DFT results

Q: What does r2SCAN give for the 119Sn Mössbauer spectrum of Na5Sn2 (R-3m)?
A: The isomer shift at Sn nuclei (CaSnO3 or SnO2 standard) is 2.11 mm/s, the Sn quadrupole splitting is -0.70 mm/s, the zz component of the Sn electric-field-gradient tensor in its principal axis system is 8.46 ×10²¹ V/m² and the EFG asymmetry parameter η at the Sn site is 0.00.

Task: estimate the PET-OMAD-S (machine-learned potential) result for Ga3In4N7 (R3m, no. 160).
Answer: lowest Γ-point phonon frequency excluding acoustic modes (imaginary reported as negative) 41.98 1/cm, mean κ_lat (T = 300 K) 45.62 W/(m K), κph(300 K) perpendicular to the c axis 50.73 W/(m K), c-axis lattice thermal conductivity at room temperature 35.40 W/(m K) and average lattice thermal conductivity of the isotopically pure crystal at room temperature 47.03 W/(m K)

Q: What does r2SCAN+U give for Cl8Cu2NaU (P-1, no. 2)?
A: The formation energy relative to the convex hull is 25 meV per atom and the ρ_calc is 3.49 g/cc.

Task: estimate the r2SCAN result for AgNbS2 (P63/mmc, no. 194).
Answer: shear modulus 34.4 GPa, tensile modulus 92.5 GPa, transverse contraction ratio 0.34, ρ_calc 5.75 g/cc, B 93.1 GPa and A^U 5.9

Task: estimate the r2SCAN result for BaO7U2 (I41/amd, no. 141).
Answer: clamped-ion dielectric permittivity ε(∞) 4.29, ionic part of the relative permittivity 13.3, refr. index 2.07, birefringence 0.295, below-gap reflectance 0.122 and electronic polarizability 19.2 Å³ per formula unit

Task: estimate the HSE06 result for SrSi2-type BaSi2 (biaxial ε∥ = -2%, (111) plane).
Answer: calculated VBM–CBM gap 0.4 eV
As measured, unstrained BaSi2 (orthorhombic BaSi2 type, Pnma) has a band gap of 1.3 eV (300 K, indirect).

Q: What does r2SCAN give for GeLa4Pd3 (Pmm2, no. 25)?
A: The dNN(Pd–Ge) is 2.90 angstrom, the smallest palladium–palladium separation d_min is 2.96 angstrom and the dNN(La–Pd) is 3.10 angstrom.

Q: What does PET-OMat-S (machine-learned potential) give for Fe3Nb2 (I4/mmm, no. 139)?
A: The K0 is 170 GPa.

Q: What does r2SCAN+SOC give for AgBaInSn2 (Imm2, no. 44)?
A: The ΔEf is -0.5 eV atom⁻¹.

Q: What does r2SCAN give for the (100) surface of Ta6Cu8Be15 (Fm-3m)?
A: The surface energy is 2.8 J m-2.

Q: What does r2SCAN+rVV10 give for P6/mmm ScB2(10-11) on Fm-3m CaS(100)?
A: The shortest interatomic distance across the interface is 2.00 angstrom and the interface dipole Δ is 1.57 eV.

Task: estimate the r2SCAN result for O6TlV2 (C2/m, no. 12).
Answer: reflectance at a wavelength of 450 nm 21 %, reflectance at a wavelength of 550 nm 20 %, reflectance at a wavelength of 633 nm 14 % and reflectance at a wavelength of 650 nm 14 %

Q: What does r2SCAN+rVV10 give for ThReI (R-3m)?
A: The unscreened Drude ħω_p is 2.22 eV, the unscreened plasma energy (minimum over polarisation directions) is 0.17 eV, the energy of the lowest-lying plasmon is 15.49 eV, the solar absorptivity of the opaque material is 62 %, the visible light transmission (VLT) through a 10 nm film is 39 % and the hyperbolic window width is 0.08 eV.

Q: What does r2SCAN+SOC give for Fe10Si2Zr (Immm, no. 71)?
A: The spin magnetization is 1.69 T.

Q: What does LDA give for Ga2Se2Te (I41md) (+4.5% biaxial strain in the (100) plane)?
A: The atomic volume is 29 Å3/atom.
Experiment gives unstrained Ga2Se2Te (I41md) a volume of 28.26 Å³/atom (diffraction).

Q: What does TM give for wurtzite GaN (P63mc) (-1% biaxial strain in the (10-10) plane) (remark: doubtful: the cell isn't fully relaxed)?
A: The calculated direct gap Eg,dir is 1.956 eV.
In the lab, unstrained GaN (wurtzite, P63mc) shows a band gap of 3.39 eV (298 K).

Q: What does r2SCAN+rVV10 give for C17H26N2O9 (P1, no. 1)?
A: The average Bader volume of C is 7.3 Å^3, the average Bader volume of H is 5.9 Å^3, the average Bader volume of O is 16.3 Å^3 and the average Bader volume of N is 12.9 Å^3.

Task: estimate the r2SCAN+U result for CrLaO6Se (P-31c, no. 163).
Answer: Weiss constant θ -59 K

Q: What does r2SCAN+rVV10 give for AgCd2GaS2Se2 (Cm, no. 8) (at a temperature of 300 K)?
A: The force from third-order IFCs as % of that from second-order IFCs at classical thermal displacements is 24, the percentage of the inverse lifetime of heat-carrying phonons due to four-phonon collisions is 31 and the off-diagonal contribution to lattice thermal conductivity in percent is 10.

Task: estimate the r2SCAN with HSE06 band edges result for magnesium-site aluminum in MgO6Ta2 (Pbcn, no. 60) (remark: further charges may be stable).
Answer: transition level ε(+/0) measured from the VBM 4.82 eV and donor ionization energy (+/0) 0.94 eV

Q: What does r2SCAN give for Pd3Te4 (C2/m)?
A: The unscreened Drude ħω_p is 4.11 eV, the unscreened plasma energy (minimum over polarisation directions) is 3.68 eV, the LSPR quality factor −ε′/ε″ (λ = 633 nm) is 0.91, the solar absorptivity of the opaque material is 29 %, the visible light transmission (VLT) through a 10 nm film is 30 % and the interband ε2 averaged over 800–2500 nm is 57.

Task: estimate the r2SCAN result for B_Si substitutional impurity at the TiSi(101)∥Si(001) interface (incorporated dose: 0.84x10^14 at/cm2) (remark: an idealized interface; this method failed its lab check).
Answer: impurity energy at the interface relative to the Si interior -0.49 eV, E_seg (relative to bulk TiSi) -0.39 eV and ΔΦBn (doped − undoped) 0.01 eV

Q: What does r2SCAN give for O3PbZr (100) (Pbam, no. 55)?
A: The surface energy is 1.1 J m-2.

Q: What does r2SCAN give for CaLaB5O10 (P21/c)?
A: The atomic volume is 10 Å3/atom.